Simulation summary

LiSiON (space group P3m1) by HSE06 => calculated least direct gap 6.50 eV
CaMoF6 (space group P-1) by r2SCAN+U => calculated least direct gap 1.89 eV
PbGe7Te8 (space group R3m) by r2SCAN+rVV10 => calculated least direct gap 0.85 eV
PbSnO3 (space group R3c) by PBEsol => calculated least direct gap 2.24 eV; vs lab value: PbSnO3 (Fd-3m): band gap 2.8 eV (powder, UV-vis diffuse reflectance)
NiPd3S4 (space group P4_2/m) by HSE06 => calculated least direct gap 1.37 eV
Ba2LaNbO6 (space group C2/m) by HSE06 => calculated least direct gap 4.72 eV, density 6.23 g/cm³
BaCaO2 (space group P6_3/mmc) by HSEsol => calculated least direct gap 4.48 eV, density 5.31 g/cm³, energy above competing phases 67 meV/atom
(P4S4)(NH3)2 (space group P1) by r2SCAN+rVV10 => calculated least direct gap 2.69 eV
monoclinic KClO3 by HSE06 => calculated least direct gap 7.14 eV; vs lab value: band gap 8.0 eV (reflection and photoemission yield spectra)
BaCdTiSe4 (space group I-4) by HSE06 => calculated least direct gap 1.80 eV
BaBr6 (space group I4/mcm) by r2SCAN => calculated least direct gap 1.54 eV
NaTl2TaTe4 (space group I-42m) by HSE06 => calculated least direct gap 1.80 eV
Li2NbSe2Br (space group R-3m) by HSE06+D3 => calculated least direct gap 1.70 eV, density 5.60 g/cm³, energy above competing phases 27 meV/atom
BaPt4Se6 (space group C2/m) by HSE06 => calculated least direct gap 1.47 eV
LiCoO2 (space group P6_3mc), non-spin-polarized by r2SCAN+U => calculated least direct gap 2.96 eV
LiCrO2 (space group Fd-3m) by r2SCAN+U => calculated least direct gap 3.43 eV